First-principles data

formula  space group  system  theory  remark  result  measured
FeSi-type ZrSb (201) surface  -  -  r2SCAN  -  surface energy 1.19 J/m2  -
PdAuCu2  R3m, rhombohedral  -  N12  -  energy of formation -0.03 eV/atom  -
Sr3Pd2Al4  C2/m  -  r2SCAN  metallic, and in good metals electrons carry most of the heat  bulk over shear modulus 2.23; longitudinal sound speed 4.30 km/s; transverse sound speed 2.28 km/s; mean sound speed 2.55 km/s; Debye temperature 257 K; minimum lattice thermal conductivity 0.57 W/(m K)  -
Ti10GeSb6  P-31m, trigonal  -  r2SCAN  -  energy of formation -0.62 eV/atom  -
Zr2PdSb3  P-4m2, tetragonal  -  PET-OMAD-S (machine-learned potential)  without LO-TO splitting  top optical phonon 200 cm-1  -
FeWO4Cl  P4/nmm, tetragonal  -  r2SCAN + spin-orbit coupling  -  orbital moments (spins along c, Fe) 0.004 μB; orbital moments (spins along c, Cl) 0.001 μB  -
Hf5FeCo4  P4/mmm, tetragonal  -  r2SCAN  -  bulk modulus 152 GPa  -
V3W13  Amm2, orthorhombic  -  r2SCAN  -  theoretical band gap 0.00 eV  -
copper selenophosphate (Cu3PSe4)  I-42m, tetragonal  -  r2SCAN  -  bulk modulus 72 GPa  -
CsCl2F  P4/mmm  -  r2SCAN+rVV10  -  energy above hull 12 meV/atom; cohesive energy 2.69 eV/atom; density 3.14 g/cm³  -
LiAmO2  Pnma, orthorhombic  -  r2SCAN  -  states at Fermi level with spin-orbit coupling 0.54 per eV per atom  -
4H-silicon carbide  P63mc, hexagonal  F_C-N_C associate  HSE06  F_C–N_C(+4) may not be converged  binding energy (positive if they attract) (Fermi level at the valence band's top) -1.18 eV  -
lanthanum zirconate (La2Zr2O7)  P21, monoclinic  -  r2SCAN  -  volume 14.4 Å³/atom  La2Zr2O7 (Fd-3m): volume = 14.26 Å³/atom (diffraction)
Ba2NiAgZn6  Fm-3m, cubic  -  r2SCAN  -  colour CIELAB (L*) 81; colour CIELAB (a*) -2; colour CIELAB (b*) 0.00; colour CIELAB (C*) 2  -
SrAu2GeS4  I222, orthorhombic  -  r2SCAN+rVV10 and r2SCAN  -  strongest Raman line 315 cm-1; strongest Raman line percent of area 32; strongest Raman line efficiency 3000 ×10⁻⁹ per cm per sr; total Raman efficiency 9200 ×10⁻⁹ per cm per sr; mean electronic permittivity 6.31  -
K2Ti4O9  C2/m  at 16 GPa  PBEsol  doubtful  hole mass (harmonic mean over directions) 3.644 m_e  -
ZrNbN  P4/mmm, tetragonal  spin-orbit: if heavy  r2SCAN with the coupling to phonons  -  Sommerfeld coefficient γ in r2SCAN, with any correction for spin-orbit coupling 7.31 mJ/(mol K²)  -
film of CoAl(110) on Al(110), fit 2  -  -  r2SCAN+rVV10  -  work of separation 2.99 J/m²; shortest distance across 2.43 Å; contact potential 0.771 eV  -
CdZnSe2 (10-12) surface  P3m1, trigonal  a half-occupied layer of Se termination above CdSe, from the bulk band edges  HSE06  -  surface ionization energy 6.47 eV  -
PtAuAgZn  P4mm, tetragonal  -  HSE06  -  energy of formation -0.31 eV/atom  -
Ni8AlGe2  C2/m, monoclinic  -  r2SCAN  -  field gradient Vzz (Al) -1.14 ×10²¹ V/m²; field gradient's asymmetry (Al) 0.11; quadrupole coupling size (Al) 4.02 MHz; highest NQR line (Al) 1.20 MHz; field gradient Vzz (Ge) 6.57 ×10²¹ V/m²; field gradient's asymmetry (Ge) 0.72  -
K2Hg2Te2S  C2/m  -  HSE06  -  theoretical least direct gap 1.50 eV; theoretical band gap with spin-orbit coupling 1.12 eV; theoretical least direct gap with spin-orbit coupling 1.36 eV  -
SrYAuSe3  P21/m, monoclinic  -  r2SCAN+rVV10 shifted to the HSE06 gap  -  refractive index at 589 nm (at 27° from c) 2.87; refractive index at 589 nm (along b) 2.91; refractive index at 589 nm (at 12° from a) 3.15  -
Li3NbS3Te  R3m, rhombohedral  -1% (0001) biaxial strain  GLLB-SC  -  theoretical smallest direct gap 3.836 eV  -